Simulation summary

CInTi2Zr (space group No. 123)
functional: DFT-PBEsol
average volume per atom: 16.1 Å3/atom

Tl2MoO4 (space group C2)
functional: r2SCANh
average volume per atom: 19.6 Å3/atom
observed: Tl2MoO4 (P-3m1): volume = 19.68 Å³/atom (350 K, diffraction)

tin (Sn) (space group No. 223)
functional: OFR2
average volume per atom: 27.0 Å3/atom
observed: Sn (I41/amd): volume = 27.06 Å³/atom (298 K, diffraction)

Li2Se2Sr (space group No. 164)
functional: PET-OMat-S (machine-learned potential)
average volume per atom: 23.4 Å3/atom

Ga4MgNi (space group No. 63)
functional: DFT-r2SCAN
average volume per atom: 16.0 Å3/atom

Cs2PoBrCl5 (space group I4mm)
functional: DFT-r2SCAN
average volume per atom: 34.5 Å3/atom

silicon ditelluride (SiTe2) (space group No. 72), +0.75% biaxial strain in the (001) plane
functional: r2SCAN+D3(BJ)
average volume per atom: 35.2 Å3/atom

Ba8Sr2Ga (space group C2/m)
functional: DFT-r2SCAN
average volume per atom: 57.9 Å3/atom

UPd5Al2 (space group I4/mmm)
functional: DFT-r2SCAN
average volume per atom: 16.1 Å3/atom

chalcopyrite copper gallium sulfide, -2.4% biaxial strain in the (110) plane
functional: DFT-r2SCAN
average volume per atom: 18.0 Å3/atom
observed: unstrained CuGaS2 (I-42d): volume = 18.75 Å³/atom (diffraction)

AgAuCl6K2 (space group No. 12)
functional: r2SCAN+rVV10
average volume per atom: 26.6 Å3/atom

HoRhSi (space group No. 62)
functional: DFT-r2SCAN
average volume per atom: 17.6 Å3/atom